Simulation summary

tetragonal ZnGa2Se4 (100) on a tetragonal InGaP2 (001) [zincblende (100)] substrate by r2SCAN+rVV10 => work of separation W_sep 0.485 J m⁻², minimum atom–atom distance between film and substrate 2.65 Å, interface dipole barrier 0.875 eV
CoMnSi (P-62m, #189) by r²SCAN => saturation magnetization 1.39 T, DOS spin polarization at EF -70 %
Fe3OF5 (P2_1, #4) by r2SCAN+U shifted to the HSE06 gap => calculated energy difference ΔE (absorption onset minus band gap) 0.18 eV, direct absorption edge (α = 10 μm⁻¹) 3.07 eV, α at 589 nm (direct transitions only) 0.96 per μm, limiting efficiency of a 0.5-micrometre-thick solar cell based on the direct absorption spectrum 9.3 %
ordered Rb2Se0.5Te0.5 (R-3m, #166) by HLE16 => average ε∞ 2.686, direction-averaged n(0) 1.639
Ni2AgO4 (R-3m, #166) by r2SCAN+U => magnetic moment on the silver atom -0.32 μ_B
Mg2Cd3Te5 (Imm2), (100) surface, 4.6 Å film by HISS => calculated minimum direct band gap 3.391 eV; vs observed: Cd0.6Mg0.4Te (alloy, F-43m): band gap 2.35 eV (film, 5 K)
GeCl3 (R-3) by r2SCAN+D3(BJ) => lowest ω_opt(Γ) (< 0 if imaginary) 35.56 cm-1
Mo3FeO6 (R3, #146), start: HSE06 by spin-polarised G0W0@HSE06 => energy of the lowest unoccupied d state relative to the CBM (G0W0 on HSE06) 0.00 eV